Task: estimate the r2SCAN-L result for Ti₃GaC [Pm3̄m, cubic] (+1.5% biaxial strain in the (001) plane).
Answer: average volume per atom 14.6 A^3/atom

Task: estimate the HSE06 result for BaTiMnAs₂O [Pmmm, orthorhombic] (remark: doubtful).
Answer: average volume per atom 19.9 A^3/atom

Task: estimate the r2SCAN result for Ta₄SiC₂P [P6̄m2, hexagonal].
Answer: average volume per atom 13.6 A^3/atom

Task: estimate the MS-B86bl result for MnCoIrSn [Pmmm, orthorhombic] (remark: doubtful: it relaxed to a cell whose proportions differ from the given one's by over 8%).
Answer: average volume per atom 14.6 A^3/atom

Task: estimate the r2SCAN result for CuIn₃₁O₃₂ [I4mm, tetragonal].
Answer: average volume per atom 18.1 A^3/atom

Q: What does rVV10 give for TiZrSnC [P6₃mc, hexagonal]?
A: The average volume per atom is 16.9 A^3/atom.

Q: What does HSE06 give for RbICl2 [P63/mmc]?
A: The average volume per atom is 48.0 A^3/atom.

Task: estimate the rVV10 result for Mg₂MnIBr₅ [Cm, monoclinic] (no spin).
Answer: average volume per atom 26.9 A^3/atom

Q: What does PBEsol give for beta-CdTeO₃?
A: The average volume per atom is 14.7 A^3/atom.
Experiment gives it a volume of 14.95 Å³/atom (293 K, diffraction).

Task: estimate the r2SCAN+U+rVV10 result for Zn2MnBr6 [Ibam].
Answer: average volume per atom 30.6 A^3/atom

Q: What does r2SCAN give for SrPbSn₂O₆ [Imm2, orthorhombic]?
A: The average volume per atom is 13.5 A^3/atom.

Task: estimate the r2SCAN result for Rh₃PtGa₂ [P2/m, monoclinic].
Answer: average volume per atom 14.0 A^3/atom

Q: What does r2SCAN+U give for CrPaTiO₆ [P3̄1c, trigonal]?
A: The average volume per atom is 11.6 A^3/atom.

Q: What does LDA give for CaPd₂AgZn₂ [P3̄m1, trigonal]?
A: The average volume per atom is 16.8 A^3/atom.

Task: estimate the r2SCAN result for SrMgAuSn2 [I-4m2].
Answer: average volume per atom 26.0 A^3/atom

Q: What does r2SCAN give for SrCuH₄ [I4/mcm, tetragonal]?
A: The average volume per atom is 12.1 A^3/atom.

Q: What does r2SCAN+rVV10 give for SbOF [P2₁/c, monoclinic]?
A: The average volume per atom is 15.2 A^3/atom.
In experiments on SbOF (Pnma), the volume is 16.62 Å³/atom (diffraction).

Q: What does LDA give for cubic Laves phase ZrV₂?
A: The average volume per atom is 15.4 A^3/atom.
Measurements on it find a volume of 17.09 Å³/atom (diffraction).

Task: estimate the r2SCAN result for NbPd4 [I4/m].
Answer: average volume per atom 15.3 A^3/atom

Task: estimate the r2SCAN result for Co₂Zn [P3̄m1, trigonal].
Answer: average volume per atom 11.5 A^3/atom

Task: estimate the r2SCAN result for Na₃WO₃F₃ [R3, rhombohedral].
Answer: average volume per atom 13.2 A^3/atom

Task: estimate the HSE06+D3 result for CS₂ [Pbcn, orthorhombic].
Answer: average volume per atom 30.3 A^3/atom

Task: estimate the r2SCAN result for CaPdGe [P2₁/c, monoclinic].
Answer: average volume per atom 20.6 A^3/atom

Task: estimate the rev-vdW-DF2 result for BaZnAlSi2 [I-4m2].
Answer: average volume per atom 21.3 A^3/atom

Q: What does r2SCAN+rVV10 give for C₁₂H₃₆Cl₂MoP₄ [I4̄2m, tetragonal]?
A: The average volume per atom is 9.5 A^3/atom.

Task: estimate the r2SCAN+rVV10 result for CoGaNbS₅ [P2₁/m, monoclinic].
Answer: average volume per atom 19.0 A^3/atom

Q: What does r2SCAN give for La5Sn3 [P63/mcm]?
A: The average volume per atom is 34.8 A^3/atom.

Q: What does r2SCAN+rVV10 give for SrYAuSe₃ [C2/m, monoclinic]?
A: The average volume per atom is 25.6 A^3/atom.

Task: estimate the r2SCAN+U+rVV10 result for FeTe3O7Cl [P21/c].
Answer: average volume per atom 16.6 A^3/atom

Q: What does PET-OMAD-S (machine-learned potential) give for ordered ScBiTe₀.₅Se₀.₅ [P4mm, tetragonal]?
A: The average volume per atom is 25.3 A^3/atom.

Task: estimate the MACE-MPA-0 (machine-learned potential) result for Zr3Co2NiSi3 [P3m1].
Answer: average volume per atom 16.8 A^3/atom

Task: estimate the r2SCAN result for NaErP₂S₆ [P1̄, triclinic].
Answer: average volume per atom 22.4 A^3/atom